Computed values

yttrium scandium arsenide (Y2ScAs2) [P4/mbm] was studied in DFT-r2SCAN, where its shear modulus equals 51.5 GPa, its Young's modulus equals 128 GPa, its Poisson ratio equals 0.24, its density equals 5.44 g/cm³, its hydrostatic bulk modulus equals 82.9 GPa and its universal anisotropy index equals 0.12.

ordered Mg0.5Zn0.5Au [P4/mmm] was studied in DFT-PBEsol (remark: without LO-TO splitting), where its top optical phonon equals 251 cm-1.

Within DFT-r2SCAN, Ni2PdGa2 [P4/mbm] is found to have a permittivity at 633 nm (ε1) of -2.7 and a permittivity at 633 nm (ε2) of 12.

Within DFT-r2SCAN, Na2(UO2)3(P2O7)2 [P-1] is found to have a calculated least direct gap with spin-orbit coupling of 2.16 eV.

A copper dopant on a magnesium site (Cu_{Mg}) in cubic Mg2Ge was studied in r2SCAN with HSE06 band edges, where its transition level above valence band (0/-1) equals 0.02 eV and its transition level below conduction band (0/-1) equals 0.49 eV.

Cd3SeS2 [Fdd2] was studied in r2SCAN+rVV10, where its highest phonon frequency equals 297 cm-1, its highest longitudinal phonon frequency at gamma equals 297 cm-1, its mean phonon frequency equals 158 cm-1, its Debye temperature of the mean phonon frequency equals 303 K, its widest phonon gap equals 52 cm-1 and its zero point energy equals 29.4 meV/atom.

Within DFT-PBEsol, MnPt2Zn [R-3m] is found to have a volume of 14 Å³/atom.

Within DFT-HSE06, CuSr2SeO6 [C2/m] is found to have a calculated least direct gap of 2.78 eV, a density of 5.91 g/cm³ and an energy above competing phases of 122 meV/atom.

Within r2SCAN+rVV10, C20H17N3 [P21] is found to have an electron mass (along a) of 3.5 m_e, an electron mass (along b) of 8.7 m_e and an electron mass (normal to the ab plane) of 15 m_e.

Within HISS, cesium neptunium copper sulfide (CsNpCuS3) [Cmcm] is found to have a largest spin moment on one atom of 2.898 μB.

lanthanum hafnium selenide (La2HfSe5) [Pnma] (300 K) was studied in DFT-r2SCAN, where its lattice thermal conductivity (a) equals 1.0 W/(m K), its lattice thermal conductivity (b) equals 1.7 W/(m K) and its lattice thermal conductivity (c) equals 1.4 W/(m K).

Within DFT-r2SCAN, erbium iron germanide (ErFe4Ge2) [P42/mnm] (remark: 4f moments left out) is found to have a log moment slope with log volume of 0.71 and a hydrostatic bulk modulus of 124 GPa.

Gd2SiO4Te [Pbcm] was studied in DFT-r2SCAN, where its volume equals 15 Å³/atom. Measurements on Gd2SiO4Te (Pbcm) find a volume of 15.05 Å³/atom (153 K, diffraction).

Within DFT-r2SCAN, intermetallic LaSc5Rh4 [P4/mmm] is found to have a width of hyperbolic range of 0.00 eV and a mean interband ε2 from 800 to 2500 nm of 47.

TaZr3Ti2N6 [P-3m1] was studied in HSE12, where its density of states within about 0.4 eV of the Fermi level equals 0.310 states/eV per atom.

GaPSe3S [P1] was studied in r2SCAN and r2SCAN+rVV10 (remark: signs depend on the cell's orientation), where its ions' part of the Pockels coefficient (r52) equals -1.67 pm/V, its ions' part of the Pockels coefficient (r41) equals -1.41 pm/V, its ions' part of the Pockels coefficient (r63) equals -0.52 pm/V, its ions' part of the Pockels coefficient (r51) equals 0.56 pm/V, its ions' part of the Pockels coefficient (r13) equals 0.17 pm/V and its ions' part of the Pockels coefficient (r23) equals -0.13 pm/V.

Sc2ZrAgO [P4/mmm] was studied in DFT-r2SCAN, where its electrons per atom (filled shells, O 2p) equals 4.9 and its band centre from the Fermi level (filled shells, O 2p) equals -7.23 eV.

Within r2SCAN+U, GeMoO4 [I41md] is found to have a bulk modulus of 247 GPa.

rubidium neodymium telluride (RbNdTe2) [R-3m] was studied in r2SCAN+rVV10, where its volume equals 39 Å³/atom. As measured, it has a volume of 38.70 Å³/atom (diffraction).

Within DFT-r2SCAN, AgBiO2 [C2/m] is found to have an energy above hull of 51 meV/atom, a cohesive energy of 3.52 eV/atom, a density of 7.84 g/cm³ and a formation energy with spin-orbit coupling of -0.705 eV/atom.

francium copper bromide (FrCuBr3) [I4/mmm] was studied in DFT-HSE06, where its calculated band gap equals 0.5 eV.

Within DFT-HSE06, Sc on Si's site next to interstitial H in 4H-SiC [P63mc] is found to have a transition level above valence band (0/-2) of 2.61 eV and a transition level below conduction band (0/-2) of 0.53 eV.

rhombohedral ScF3 [R-3c] was studied in DFT-r2SCAN, where its rms displacement along one axis at 0 K (Sc) equals 0.042 Å and its rms displacement along one axis at 0 K (F) equals 0.072 Å.

Ni2LaSbP [P4/nmm] was studied in DFT-r2SCAN, where its volume equals 18 Å³/atom.